Simulation summary

| compound | space group | experiment | functional | average volume per atom [Å³ per atom] |
|---|---|---|---|---|
| RbAmO2F2 | R-3m | - | DFT (PBEsol) | 17.0 |
| SrPtSn | #14 | SrPtSn (Pnma): volume = 23.97 Å³/atom (diffraction) | DFT (r2SCAN) | 26.6 |
| Na3LiPu2O6 | #12 | - | DFT (r2SCAN) | 13.5 |
| Mn6GePo4 | #129 | - | r²SCAN+rVV10 | 26.8 |
| K4Er3InO8 | #166 | - | DFT (r2SCAN) | 15.3 |
| WSn4C5 | #156 | - | PET-MAD-S 1.6 (machine-learned potential) | 15.4 |
| ZnPbSb2 | #122 | - | r²SCAN+rVV10 | 32.4 |
| NbWB | #63 | - | DFT (PBEsol) | 12.7 |